Computed values

| Crystal | Symmetry | Theory | Remark | Result | experiment |
|---|---|---|---|---|---|
| SiF4 | I-43m | HSE06+D3 | doubtful: two programs disagree under rev-vdW-DF2 | unit-cell edge length a 5.426 angstrom | a = 5.41 Å (128 K) |
| Sb2PTe3 | Cm | r2SCAN+D3(BJ) | - | unit-cell edge length a 49.08 angstrom; lattice constant b 4.138 angstrom; lattice parameter c 7.201 angstrom; mass density 6.027 g/cc; mean distance to the closest neighbouring atom 2.776 angstrom; β (conventional cell) 97.88 degrees | - |
| ZrHgS2 | C2/c | DFT-PBEsol | - | unit-cell edge length a 6.217 angstrom; lattice constant b 3.588 angstrom; lattice parameter c 17.71 angstrom; mass density 5.984 g/cc; mean distance to the closest neighbouring atom 2.797 angstrom; β (conventional cell) 91.01 degrees | - |
| luberoite (Pt5Se4) | - | vdW-DF3-opt2 | - | unit-cell edge length a 6.638 angstrom; lattice constant b 4.649 angstrom; lattice parameter c 11.220 angstrom; angle β between lattice vectors a and c 101.41 degrees | a = 6.584, b = 4.602, c = 11.1 Å (single crystal, X-ray diffraction, on the paper's own axes) |